DFT results

CuK3S2 in R-3c was studied in r2SCAN+rVV10, where its computed band gap equals 2.51 eV. Within r2SCAN+SOC, SnInZn2Ba in P4/nmm is found to have a computed band gap of 0.00 eV. Within rMS-RPBEl, Sr3SeTe2 in C2/m is found to have a computed band gap of 2.12 eV. Within r2SCAN, PdNdKO3 in C2/m (remark: 4f levels left out) is found to have a computed band gap of 0.88 eV. dihafnium silicide (Hf2Si) in Pnma was studied in HSE06, where its computed band gap equals 0.00 eV. Sn4Cu2Ca3 in C2/m was studied in r2SCAN, where its computed band gap equals 0.00 eV. Pb3Hg2SSe4 in R3m was studied in PBEsol (remark: doubtful: the gap is so narrow that the bands may be crossed or inverted), where its computed band gap equals 0.04 eV. RuCo2Ni2 in R-3m (-0.8% biaxial strain in the (0001) plane) was studied in HISS, where its computed band gap equals 0.00 eV. In4Pd4Ba3 in Immm was studied in r2SCAN, where its computed band gap equals 0.00 eV. Within PBEsol0, Zn2RbBO3Br2 in R32 is found to have a computed band gap of 5.98 eV. As measured, it has an optical gap of 5.79 eV (UV absorption edge). BaNiGe in P4/nmm (on the lattice of CaNiGe) was studied in TM, where its computed band gap equals 0.00 eV. In2Te in Cmcm (at a pressure of 2 GPa) was studied in HLE17, where its computed band gap equals 0.00 eV.